Computed values

IrSbS (space group Pbca), F on S's site | r²SCAN with HSE06 band edges (remark: further charges may be stable) | ε(0/+1) − Ev 1.31 eV | Ec − ε(0/+1) 0.77 eV
RbYSnCl6 (space group P312) | r²SCAN + SOC | valence-band spin-splitting energy 15 meV | spin splitting of the conduction band 300 meV
NbPt2 (space group #71), +3% uniaxial strain along [010] | CHGNet 0.3.0 (machine-learned potential) | frequency of the lowest Γ-point optical mode (negative values denote imaginary frequencies) 23.24 1/cm
Cd2SiO4 (space group #55) | r²SCAN | ΔEf -1.9 eV per atom
C49 HfSi2 (space group Cmcm) | PBEsol + SOC | ρ (I ∥ a) at 300 K 15 uOhm cm | ρb(300 K) 38 uOhm cm | c-axis resistivity at 300 K 12 uOhm cm; vs observed: resistivity 50 μΩ cm (295 K), resistivity 60 μΩ cm (orthorhombic, 298 K)
CuAlCr4S8 (space group #216) | r²SCAN | upper limit of the phonon spectrum 450 1/cm | highest zone-center longitudinal optical phonon frequency 444 1/cm | ⟨ωph⟩ 260 1/cm | Debye temperature from the mean lattice vibrational frequency 498 K | width of the largest phonon bandgap 19 1/cm | zero-point vibrational energy 48.3 meV atom⁻¹
GaN–Si3N4 interface | dielectric-dependent PBE0 (remark: a learned potential made the glass) | theoretical band gap of the dielectric 4.655 eV
Sr3Ru4O12 (space group #139) | r²SCAN | largest atomic magnetic moment 1.32 μ_B | μ_0M_s 0.50 T | abs(P(EF)) 86 % | E(lowest non-FM order) − E(FM) 7 meV per magnetic atom
BaCu3S3 (space group #148) | r²SCAN | Cu–S nearest-neighbor distance 2.31 Å | Ba–S nearest-neighbor distance 3.12 Å
Au2Cu3Al2(001) (space group #12), 6.3 Å film | HSE06 | theoretical band gap 0.0 eV
Hf6SnBi2 (space group #189), +3% uniaxial strain along [0001], other dimensions held | HSE06 | N(E) within ~0.2 eV of EF 0.299 states/eV per atom
AgNCO (space group #8) | rVV10 | theoretical band gap 2.1 eV
CaNp2Cl8 (space group #12) | r²SCAN+rVV10 | net spin moment 0.0 μB/atom
LaTaO4 (space group #13) | r²SCAN | average frequency weighted by the La partial VDOS 143 1/cm | average frequency weighted by the Ta partial VDOS 183 1/cm | average frequency weighted by the O partial VDOS 431 1/cm
ordered W0.5Mo0.5Si2 (space group #123) | r²SCAN | partial DOS of W 5d states at EF per eV and W atom 0.12 | partial DOS of Mo 4d states at EF per eV and Mo atom 0.15 | partial DOS of Si 3p states at EF per eV and Si atom 0.030
Hf4RhZn (space group P4/mmm) | r²SCAN | ΔEf -0.4 eV per atom